Simulation summary

In the lab, unstrained AlN (wurtzite, P63mc) shows a band gap of 6.2 eV (298 K). Within HSE06@PBE, wurtzite AlN [P63mc] (+1.5% biaxial strain in the (0001) plane) is found to have a theoretical band-gap energy of 5.20 eV.
NpNi2Si2 (neptunium nickel silicide) [I4/mmm] was studied in PBE, where its theoretical band-gap energy equals 0.00 eV.
YPtSn intermetallic [P63mc] was studied in r²SCAN, where its theoretical band-gap energy equals 0.00 eV.
Within r2SCAN+SOC, Nb2ZrTiN4 [P4mm] is found to have a theoretical band-gap energy of 0.00 eV.
Within HSEsol, Rb2PdBr5 (rubidium palladium bromide) [I4/mmm] is found to have a theoretical band-gap energy of 1.08 eV.
Within r2SCAN+rVV10, CoTh2N3 (cobalt thorium nitride) [Immm] is found to have a theoretical band-gap energy of 0.00 eV.
Within r2SCAN+rVV10, LiBaP (lithium barium phosphide) [P63/mmc] is found to have a theoretical band-gap energy of 1.32 eV.
Ba3Ag2Te6 (barium silver telluride) [Imm2] was studied in HSE06, where its theoretical band-gap energy equals 0.90 eV.
Sc4Ag3Rh [Im-3m] was studied in WC, where its theoretical band-gap energy equals 0.00 eV.
TlOBr [R-3m] was studied in HSE06, where its theoretical band-gap energy equals 1.22 eV.
As measured, SrS (Fm-3m) has a band gap of 4.1 eV (298 K). Within HSE06@PBE, rock salt strontium sulfide [Fm-3m] is found to have a theoretical band-gap energy of 3.48 eV.
Tl2PbZrS4 (thallium lead zirconium sulfide) [C2/c] was studied in r²SCAN, where its theoretical band-gap energy equals 1.22 eV.
Li4HI3 [Pm-3m] was studied in HSE06, where its theoretical band-gap energy equals 4.28 eV.
ordered Ga0.5In0.5As0.5Sb0.5 [C2/m] (at 2 GPa) was studied in PBEsol, where its theoretical band-gap energy equals 0.00 eV.
Within HSE06, Bi2Ge2Te3Se2 [P-3m1] is found to have a theoretical band-gap energy of 1.04 eV.
K2ZnO2 (potassium zinc oxide) [I4/mmm] was studied in HSE06, where its theoretical band-gap energy equals 3.52 eV.
Cu2CdTiTe4 (copper cadmium titanium telluride) [P-42m] was studied in HSE06, where its theoretical band-gap energy equals 1.91 eV.
YCl3 (yttrium chloride) [P63/m] was studied in DD-r2SCANH with spin-orbit coupling, where its theoretical band-gap energy equals 6.56 eV.
Within HSEsol, Sc2AlBiO6 (scandium aluminum bismuth oxide) [R3] (+2% biaxial strain in the (0001) plane) is found to have a theoretical band-gap energy of 3.70 eV.
Hf4OsCu3 intermetallic [Im-3m] was studied in PBE, where its theoretical band-gap energy equals 0.00 eV.
As measured, MgSe (F-43m) has a band gap of 4.0 eV (zincblende). B3 magnesium selenide was studied in DD-r2SCANH with spin-orbit coupling, where its theoretical band-gap energy equals 4.51 eV.
Within HSE06@PBE, Bi2O2Se (bismuth oxyselenide) [I4/mmm] (+3.6% biaxial strain in the (110) plane, other dimensions held) is found to have a theoretical band-gap energy of 0.96 eV.
CaAuCl3 [P2/m] was studied in HSE06, where its theoretical band-gap energy equals 4.74 eV.
Within PBEsol, AlIn2P2As [I-4m2] is found to have a theoretical band-gap energy of 0.85 eV.
NbRuSb (niobium ruthenium antimonide) [F-43m] was studied in HSE06+D3, where its theoretical band-gap energy equals 0.97 eV.
Measurements on ScCuS2 (P3m1) find a band gap of 2.05 eV (powder, diffuse reflection spectroscopy). ScCuS2 (scandium copper sulfide) [P3m1] was studied in LAK, where its theoretical band-gap energy equals 1.31 eV.
cubic BaCl2 [Fm-3m] was studied in HSE06, where its theoretical band-gap energy equals 6.92 eV.
Zn3CdTe4 [P-43m] was studied in PBE0, where its theoretical band-gap energy equals 2.71 eV.
Sr5Ag2O8 (strontium silver oxide) [I4/mmm] was studied in HSE06, where its theoretical band-gap energy equals 2.32 eV.
Pd2IrTe4 (palladium iridium telluride) [P2/m] was studied in r2SCAN+rVV10, where its theoretical band-gap energy equals 0.00 eV.
Within LDA, LaIr2Sn2 intermetallic [I4/mmm] is found to have a theoretical band-gap energy of 0.00 eV.
SiH2 [Cmcm] (start: r²SCAN) was studied in GW (G0W0@r2SCAN), where its theoretical band-gap energy equals 4.92 eV.